HSE06 run on AgGaSe2 (P-4m2) finished: calculated bandgap = 0.95 eV; vs experimental value: AgGaSe2 (chalcopyrite, I-42d): band gap = 1.8 eV (298 K, direct)
HSE06 run on calcium gallium tin nitride (Ca2GaSnN) (P4/mmm) finished: calculated bandgap = 0.00 eV
r²SCAN run on Ti-Ir-Ga compound Ti3Ir2Ga (P4/mmm) finished: calculated bandgap = 0.00 eV
HSE06 run on Al2Sn(BO3)2F2 (I4_1/amd) finished: calculated bandgap = 5.33 eV
HSE06 run on garnet-type Dy3Sc2Ga3O12 (remark: 4f levels left out) finished: calculated bandgap = 5.47 eV
HSE06 run on hafnium titanium boride (HfTiB4) (Immm) finished: calculated bandgap = 0.00 eV
r²SCAN+rVV10 run on K2Tl4La2SeS5 (Pm), no spin finished: calculated bandgap = 1.57 eV
r²SCAN run on thallium titanium oxide (Tl4TiO4) (P-1) finished: calculated bandgap = 2.21 eV
r²SCAN+rVV10 run on C18H30Ag6N4O18S2 (P-1) finished: calculated bandgap = 1.97 eV
HSE06 run on HfGeO4 (I41/amd) finished: calculated bandgap = 6.29 eV
r²SCAN run on Y12Ni6Zn (Im-3) finished: calculated bandgap = 0.00 eV
r²SCANh run on BaZnOS (Cmcm), geometry: r2SCAN finished: calculated bandgap = 3.35 eV; vs experimental value: band gap = 3.9 eV (powder, diffuse reflectance)
HSE06 run on hafnium tin chloride (HfSnCl6) (R-3) finished: calculated bandgap = 3.57 eV
r²SCANh run on wurtz-stannite Cu2CdSiSe4 finished: calculated bandgap = 1.49 eV
HSE06 run on C6H4N2Se (P2_1/c) finished: calculated bandgap = 4.28 eV
r²SCAN+rVV10 run on thallium strontium yttrium chloride (TlSr2YCl8) (P2/m) finished: calculated bandgap = 4.36 eV
N12-SX run on Hf2Zr2Al3 (P6/mmm), -1% biaxial strain in the (0001) plane finished: calculated bandgap = 0.00 eV
HSE06 run on sodium silver actinium chloride (Na2AgAcCl6) (R3) finished: calculated bandgap = 5.15 eV
HSE06 run on calcium ruthenium iridium oxide (Ca2RuIrO6) (C2/m) finished: calculated bandgap = 1.44 eV
HSE06 run on C15H21NO3 (P21) finished: calculated bandgap = 4.24 eV
HSE06 run on CdHg4S3Te2 (R3m) finished: calculated bandgap = 0.00 eV
HSE06 run on AuNp(PO4)2 (P-1) finished: calculated bandgap = 1.37 eV
HSE06 run on As3InS6 (Cmc2_1) finished: calculated bandgap = 1.88 eV
optB86b-vdW run on Cu-Al compound CuAl3 (R-3m), (11-20) slab, 7.0-Å-thick slab finished: calculated bandgap = 0.00 eV
PBEsol+D3 run on CuSe2Cl (P21/c), sheet, 2 layers finished: calculated bandgap = 0.69 eV; vs experimental value: bulk CuSe2Cl (P21/c): optical gap = 1.6 eV (single crystal, 298 K, spectral reflectance)
r²SCAN run on Ba-Pt-Ga-Al compound Ba2PtGaAl2 (P4mm) finished: calculated bandgap = 0.00 eV
HSE06 run on AlB2-type TiB2 (P6/mmm), +3.6% uniaxial strain along [11-20], other dimensions held finished: calculated bandgap = 0.00 eV; vs experimental value: unstrained TiB2 (P6/mmm): band gap = 0 eV (a metal, no gap)
r²SCAN run on MgCu4P3 (P4/mmm) finished: calculated bandgap = 0.00 eV
HSE06@PBE run on indium gallium selenide (In5Ga3Se8) (P3m1), +1% uniaxial deformation along [11-20] finished: calculated bandgap = 1.03 eV
HSE06 run on scandium aluminum nitride (ScAl3N4) (Pm), biaxial ε_∥ = +1%, (100) plane finished: calculated bandgap = 4.83 eV
HSE06 run on potassium copper plutonium oxide (K4CuPu3O12) (Im-3m) finished: calculated bandgap = 0.86 eV
rSCAN run on AgSF6 (Fm-3m) finished: calculated bandgap = 0.00 eV